First-principles data

DFT (r2SCAN) run on ZrPd9Bi2 (space group P4/mmm) finished: zirconium 4d density of states at the Fermi energy per eV per zirconium atom = 0.55, palladium 4d density of states at the Fermi energy per eV per palladium atom = 0.42, bismuth 6s density of states at the Fermi energy per eV per bismuth atom = 0.051, bismuth 6p density of states at the Fermi energy per eV per bismuth atom = 1.14
DFT-PBEsol run on AlVTa2O8 (space group I-4) finished: maximum local spin moment = 1.695 μB
r²SCAN+rVV10 run on In15SnBi4 (space group P4/mmm) finished: In–In nearest-neighbor distance = 3.26 Å, nearest-neighbour bond length d(In–Sn) = 3.26 Å, nearest-neighbour bond length d(In–Bi) = 3.30 Å
r²SCAN with spin–orbit coupling run on Ta2Ru3Sn2 (space group R3m) (remark: The undoped crystal's own electrons and holes change the coefficient by 10 μV/K or more up to 10¹⁹ per cm³ at 600 K and up to 10¹⁹ at 900 K, and the second set's often at heavier doping and lower temperature too. Those values hang on the gap, and on giving electrons and holes the same relaxation time. HSE06 gives these bands a gap of 0.84 eV) finished: thermopower S (undoped, a direction, 300 K) = -363 uV/K, thermopower S (undoped, a direction, 600 K) = -86 uV/K, thermopower S (undoped, a direction, 900 K) = 38 uV/K, intrinsic Seebeck coefficient along the c axis at 300 K = -243 uV/K, intrinsic Seebeck coefficient along the c axis at 600 K = -196 uV/K, intrinsic Seebeck coefficient along the c axis at 900 K = -117 uV/K
DFT (r2SCAN) run on Ta4AlP (space group P4/mcc) finished: magnitude of the Al quadrupole coupling constant = 4.92 MHz, Al NQR frequency ν_NQR (highest line) = 1.48 MHz, electric field gradient (EFG) V_zz at phosphorus nuclei = 6.57 ×10²¹ V/m², P quadrupolar asymmetry parameter η_Q = 0.00
hybrid DFT (HSE06) run on CuSbS2 (space group P-1) finished: theoretical minimum direct energy gap = 1.29 eV, theoretical E_gap with SO coupling = 1.20 eV, theoretical SOC-corrected minimum direct gap = 1.27 eV [lab value: CuSbS2 (Pnma): smallest direct gap 1.6 eV (300 K, optical absorption), optical gap 1.4 eV (taken as an indirect edge, at an unstated temperature, by diffuse reflectance, on a powder)]
r²SCAN+rVV10 run on Ti3IrTe8 (space group R-3m) (remark: metallic, and in good metals electrons carry most of the heat) finished: Pugh's ratio B/G = 1.78, longitudinal sound velocity = 2.75 km/s, transverse speed of sound = 1.56 km/s, Debye-averaged speed of sound = 1.73 km/s, T_Debye = 171 K, κ_min = 0.36 W/(m K)
DFT (r2SCAN) run on BaAl4(001) (space group I4/mmm), terminated by half a plane of Ba, with Al beneath finished: surface energy σ = 1.03 J/m²
r²SCAN shifted to the HSE06 gap run on NaCoHfS3 (space group P21/m) finished: zero-frequency electronic refractive index = 3.00, optical dielectric constant = 9.02, optical constant n at 589 nm = 2.49, Δn (long-wavelength limit) = 0.972, double refraction for 589 nm light = 0.607, threshold energy for direct absorption of 1 per micrometer = 1.20 eV
DFT (r2SCAN) run on K2Ca4USi4O16 (space group P-1) finished: m*_h (∥ [1−10]) = 0.93 m_0, effective mass of holes in a direction inclined at 14° to [110] = 7.7 m_0, hole effective mass at 14° from the c* axis = 11 m_0
AM05 run on chalcopyrite CdGeAs2 finished: theoretical energy gap = 0.00 eV [lab value: band gap 0.53 eV (chalcopyrite, 298 K)]
r²SCAN+rVV10 run on C6H7BrN2O3Pb (space group P21/c), (100) surface, ending in Br over H finished: surface energy σ = 0.21 J/m²
r²SCAN+rVV10 run on Pt(001) bonded to β-silicon nitride-type Si3N4(0001) finished: interfacial distance = 1.35 Å
DFT (r2SCAN) run on Sr2Au4Zn2Ga (space group I4/mmm) finished: unscreened Drude plasma frequency ħω_p = 6.12 eV, −ε′/ε″ (633 nm) = 0.94, opaque-surface solar absorptance α_sol = 28 %, visible light transmission (VLT) through a 10 nm film = 40 %, energy width ΔE of the hyperbolic window = 0.00 eV
DFT (r2SCAN) run on BaRuZn2Ga (space group P4/mmm) finished: barium 5p occupation number per atom = 6.0, centroid of the occupied Ba 5p PDOS (E_F = 0) = -13.85 eV, ruthenium 4d occupation number per atom = 7.9, centroid of the occupied Ru 4d PDOS (E_F = 0) = -1.89 eV, zinc 3d occupation number per atom = 10, centroid of the occupied Zn 3d PDOS (E_F = 0) = -6.83 eV
hybrid DFT (HSE06) run on IrAg7 (space group Fm-3m), +1.5% biaxial strain in the (001) plane finished: softest optical mode frequency at q = 0 (negative if unstable) = 66.71 cm-1
r²SCAN+rVV10 run on Pd3PtIn2Te6 (space group P-3m1) finished: interband part of Im ε(ω) at a photon energy of 0.5 eV = 42, interband part of Im ε(ω) at a photon energy of 0.75 eV = 37, interband part of Im ε(ω) at a photon energy of 1 eV = 52, interband part of Im ε(ω) at a photon energy of 1.25 eV = 49, interband part of Im ε(ω) at a photon energy of 1.5 eV = 40, interband part of Im ε(ω) at a photon energy of 2 eV = 23
DFT (r2SCAN) run on Ba3Zn3(TeO6)(PO4)2 (space group P321) finished: elastic stiffness C11 = 117 GPa, elastic stiffness C12 = 56.1 GPa, elastic stiffness C13 = 75.4 GPa, elastic stiffness C33 = 172 GPa, elastic stiffness C44 = 46.1 GPa, elastic stiffness C14 = 4.0 GPa
DFT (r2SCAN) run on LaAuO3 (space group Pbcm) finished: electric field gradient (EFG) V_zz at lanthanum nuclei = -5.15 ×10²¹ V/m², La quadrupolar asymmetry parameter η_Q = 0.80, magnitude of the La quadrupole coupling constant = 25.7 MHz, La NQR frequency ν_NQR (highest line) = 5.13 MHz
DFT (r2SCAN) run on Ni2ZrSi (space group P63/mmc) finished: unscreened Drude plasma frequency ħω_p = 3.50 eV, minimum Drude plasma frequency over polarization directions = 2.02 eV, lowest bulk plasmon energy = 16.53 eV, opaque-surface solar absorptance α_sol = 50 %, visible light transmission (VLT) through a 10 nm film = 26 %, energy width ΔE of the hyperbolic window = 0.13 eV
DFT (r2SCAN) run on Na2AuCoO4 (space group Pm), at 6 GPa finished: magnetic moment per atom = 0.00 μB per atom
DFT (r2SCAN) run on BaHfP2 (space group C2/m) finished: mean atomic volume = 24.6 Å³/atom
r²SCAN+rVV10 run on 3C-Ag(100) grown on trigonal La2O2S(0001) finished: minimum interfacial distance = 2.38 Å, interface dipole Δ = 1.02 eV
r²SCAN+rVV10 run on CuZnCl4 (space group P-1) finished: convex hull distance ΔE_hull = 22 meV atom⁻¹, cohesive energy = 2.94 eV per atom, D_calc = 3.57 g/cm^3
DFT (r2SCAN) run on VCr2Si (space group P42/mmc) finished: vanadium 3d occupation number per atom = 4.1, centroid of the occupied V 3d PDOS (E_F = 0) = -2.11 eV, chromium 3d occupation number per atom = 5.3, centroid of the occupied Cr 3d PDOS (E_F = 0) = -2.24 eV, silicon 3p occupation number per atom = 3.0, centroid of the occupied Si 3p PDOS (E_F = 0) = -4.18 eV
hybrid DFT (HSE06) run on La2PdHgSb2O2 (space group P-4m2) (remark: doubtful: it includes the strain energy of another functional's geometry) finished: ΔE_f = -1.86 eV per atom
DFT (r2SCAN) run on Ni9Ge2As (space group P4/mmm) finished: magnitude of the As quadrupole coupling constant = 6.48 MHz, As NQR frequency ν_NQR (highest line) = 3.24 MHz
DFT (r2SCAN) run on Pr2ZnSb4 (space group P-4m2) finished: D_calc = 7.02 g/cm^3, E_compound − E_competing phases = -3 meV atom⁻¹, D(E_F) = 0.37 per eV per atom
DFT (r2SCAN) run on MgBeSi2P4 (space group I-4), at 300 K finished: phononic part of the thermal conductivity = 36 W/(m K), isotope-pure lattice thermal conductivity (LTC) = 37 W/(m K), lattice thermal conductivity of a polycrystal with 100 nm grains = 14 W/(m K), phonon thermal diffusivity = 21 mm²/s, constant-volume heat capacity = 1.76 MJ/(m³ K), heat-capacity-weighted anharmonic linewidth-to-frequency ratio in percent = 0.41
r²SCAN+U run on Cu5Mn2(PO4)4(OH)2 (space group P-1) finished: copper 3d occupation number per atom = 9.2, centroid of the occupied Cu 3d PDOS (E_VBM = 0) = -3.69 eV, manganese 3d occupation number per atom = 5.2, centroid of the occupied Mn 3d PDOS (E_VBM = 0) = -1.94 eV, hydrogen 1s occupation number per atom = 0.3, centroid of the occupied H 1s PDOS (E_VBM = 0) = -6.91 eV
r²SCAN+rVV10 run on KTe6 (space group C2/c) finished: N(E_F) with SOC = 0.14 per eV per atom
DFT (r2SCAN) run on Sc5Bi (space group Cmmm), (010) surface, 20.9 Å film finished: workfunction = 3.61 eV